Calculated properties

Within r2SCAN meta-GGA, orthorhombic Sn₃Pd₂Ce [Pbcm, orthorhombic] is found to have an absolute value of the spin moment μ_S at the Ce site (SOC included) of 1.03 μ_B.

Within PBEsol+U, GdTaO4 [P2/c] (+4.5% shear strain between [010] and [100]) is found to have a largest single-site spin moment (m_max) of 6.847 μ_B.

Within r2SCAN meta-GGA, PdGe13Si17P [P1] is found to have a N_4d(E_F) of Pd in states/(eV·Pd atom) of 0.54, a N_4s(E_F) of Ge in states/(eV·Ge atom) of 0.023, a N_4p(E_F) of Ge in states/(eV·Ge atom) of 0.10, a N_3p(E_F) of Si in states/(eV·Si atom) of 0.094 and a N_3p(E_F) of P in states/(eV·P atom) of 0.15.

Within WC, TaGeP [P4/nmm] is found to have an average DOS within approximately ±0.2 eV of the Fermi level of 0.247 states/eV per atom.

MAB phase AlMn₂B₂ was studied in r2SCAN meta-GGA, where its largest atomic magnetic moment equals 2.39 μ_B, its μ_0M equals 0.00 T, its magnitude of the spin polarization at the Fermi level equals 0.00 % and its energy advantage of parallel spin alignment over the best alternative arrangement equals -139.3 meV per magnetic atom. Experimentally, it has an ordered moment of 0.71 μB (for Mn, 1.6 K, neutron powder diffraction).

Within r2SCAN meta-GGA, orthorhombic RhFe₂Sc₆ [Immm, orthorhombic] is found to have a ⟨q_Bader⟩(Sc) of 1.14 e, a ⟨q_Bader⟩(Fe) of -1.92 e and a ⟨q_Bader⟩(Rh) of -3.01 e.

monoclinic C₄H₄N₆S₂ [C2/c, monoclinic] (under 4 GPa pressure) was studied in rVV10 (remark: without LO-TO splitting), where its highest Γ-point phonon frequency equals 3186 cm-1.

hexagonal AuScGe [P-62m, hexagonal] was studied in r2SCAN meta-GGA, where its free-carrier plasma frequency equals 1.31 eV, its square root of the mean-square Fermi velocity equals 2.65 ×10⁵ m/s, its electrical resistivity times electron MFP equals 89.9 ×10⁻¹⁶ Ω m², its min. plasma freq. equals 0.94 eV, its maximum plasma energy ħω_p equals 1.83 eV and its resistivity–mean free path product along the best axis equals 48.2 ×10⁻¹⁶ Ω m².

tetragonal GaTaZr [P4/nmm, tetragonal] was studied in r2SCAN meta-GGA, where its calculated electronic band gap equals 0.00 eV.

Within r²SCAN+rVV10, orthorhombic IrLa₄Te₃ [Cmmm, orthorhombic] is found to have a ⟨q_Bader⟩(La) of 1.53 e, a ⟨q_Bader⟩(Ir) of -2.13 e and a ⟨q_Bader⟩(Te) of -1.33 e.

Within r²SCAN+U+rVV10, triclinic GaCoBrCl₄ [P-1, triclinic] is found to have a ⟨q_Bader⟩(Co) of 1.17 e, a ⟨q_Bader⟩(Ga) of 1.65 e, a ⟨q_Bader⟩(Br) of -0.50 e and a ⟨q_Bader⟩(Cl) of -0.58 e.

orthorhombic GaTi₃O [Cmcm, orthorhombic] was studied in r2SCAN meta-GGA, where its bulk modulus equals 166 GPa.

Within r2SCAN meta-GGA, K2Li4BiAs [Pmm2] is found to have a lattice parameter along the a axis of 4.653 Å, a lattice parameter b of 6.909 Å, a c-axis lattice parameter of 6.520 Å, a crystal density of 3.089 g cm⁻³ and a mean nearest-neighbour distance of 2.817 Å.

monoclinic PtLaCaGe₂ [C2/m, monoclinic] was studied in r2SCAN meta-GGA, where its elastic constant C44 equals 50.4 GPa, its elastic constant C55 equals 47.9 GPa, its elastic constant C66 equals 36.9 GPa, its elastic constant C15 equals 10.2 GPa, its elastic constant C25 equals 1.0 GPa and its elastic constant C35 equals 14.0 GPa.

Within r2SCAN meta-GGA, rhombohedral InNb₃P₆O₂₄ [R3, rhombohedral] is found to have a position of the strongest Raman peak of 1285 cm-1, a % of total integrated Raman intensity in the dominant peak of 18, an absolute Raman scattering efficiency of the strongest line of 150 ×10⁻⁹ per cm per sr, a combined scattering efficiency of all Raman-active modes of 870 ×10⁻⁹ per cm per sr and an average electronic contribution to the dielectric constant of 3.25.

Ce2O3 [Ia-3] was studied in r²SCAN+U, where its EFG V_zz (O) equals -0.93 ×10²¹ V/m², its asymmetry parameter of the electric field gradient at O equals 0.97, its magnitude of the O quadrupole coupling constant equals 0.577 MHz and its max. NQR freq. (O) equals 0.153 MHz.